Computed values

Crystal & Symmetry & System & experiment & Method & Result \\
\hline
SiSb & C2/m & - & - & r2SCAN+rVV10 & energy above the convex hull 105 meV atom⁻¹; E_coh 3.70 eV atom⁻¹; ρ 4.44 g/cm3; formation enthalpy with spin-orbit coupling 0.108 eV atom⁻¹ \\
Mg2Zn3Al & R-3m & biaxially strained by +1.6% in the (0001) plane & - & DFT (PBEsol) & V/N 16.9 Å³/atom \\
La3ONS2 & C2/m & S on N's site & - & HSE06 hybrid DFT & (+/0) charge transition level above the VBM 2.88 eV; (+/0) charge transition level below the CBM 0.04 eV \\
CsZn2HP2O8 & Cmce & electron carriers & - & HSE06 + SOC & thermoelectric power (TEP) at 600 K with doping of 1e+18 per cubic centimetre -495 uV/K; thermoelectric power (TEP) at 600 K with doping of 1e+19 per cubic centimetre -300 uV/K; thermoelectric power (TEP) at 600 K with doping of 1e+20 per cubic centimetre -125 uV/K \\
Ti4CoRh3 & P4/mmm & - & - & r2SCAN meta-GGA & g(E_F) 0.89 per eV per atom \\
GdOF & R-3m & temperature: 600 K & - & r2SCAN meta-GGA & κ_ph 3.4 W/(m·K); lattice contribution to thermal conductivity in the isotopically pure limit 3.4 W/(m·K); phonon thermal conductivity κ_ph in grains of size 100 nm 2.8 W/(m·K); lattice contribution to the thermal diffusivity 1.2 mm²/s; heat capacity at constant volume (C_v) 2.87 MJ/(m³ K); heat-capacity-weighted anharmonic phonon linewidth as a percentage of frequency 5.7 \\
Cs2TlTeSe & P21/m & - & - & r2SCAN+rVV10 & reflectance at a wavelength of 450 nm 21 %; reflectance at a wavelength of 550 nm 19 %; reflectance at a wavelength of 633 nm 16 %; reflectance at a wavelength of 650 nm 16 % \\
Nb0.375Hf0.625O2 & P21/c & substitutionally disordered alloy & - & r2SCAN meta-GGA & average magnitude of the local Nb spin moment (atomic spheres) 0.42 Bohr magnetons \\
Pa2ClF8 & C2/m & - & - & HSE06 hybrid DFT & theoretical bandgap 0.00 eV \\
ZrTiPbN2 & Cmcm & lattice fixed to that of ZrTiPbO2 & - & r2SCAN meta-GGA & lowest optical phonon frequency at Γ (imaginary shown as negative) 19.09 cm-1 \\
Ta2NiPt & P4mm & - & - & r2SCAN meta-GGA & second-order elastic constant C11 309 GPa; second-order elastic constant C12 212 GPa; second-order elastic constant C13 191 GPa; second-order elastic constant C33 352 GPa; second-order elastic constant C44 117 GPa; second-order elastic constant C66 136 GPa \\
Pd14AgSn & P4/mmm & - & - & r2SCAN meta-GGA & interband imaginary permittivity ε″ at 0.5 eV 123; interband imaginary permittivity ε″ at 0.75 eV 70; interband imaginary permittivity ε″ at 1 eV 43; interband imaginary permittivity ε″ at 1.25 eV 33; interband imaginary permittivity ε″ at 1.5 eV 27; interband imaginary permittivity ε″ at 2 eV 17 \\
I4/mcm Ta2B(101) on I41md NbAs(001), fit 3 & - & - & - & r2SCAN+rVV10 & minimum distance across the interface d_min 2.19 Å \\
VCr & Imma & - & - & r2SCAN meta-GGA & V 3d contribution to N(E_F) in states per eV per V atom 1.00; Cr 3d contribution to N(E_F) in states per eV per Cr atom 0.54 \\
RbPO3 & R3m & spin-paired calculation & RbPO3 (P21/c): formation enthalpy = -1237 kJ/mol (298.15 K, National Bureau of Standards evaluation of decomposition pressures) & r2SCAN meta-GGA & heat of formation -2.17 eV atom⁻¹ \\
MoNi3 & Pm-3n & - & MoNi3 (Pmmn): volume = 11.90 Å³/atom (diffraction) & optB88-vdW & V/N 12.1 Å³/atom \\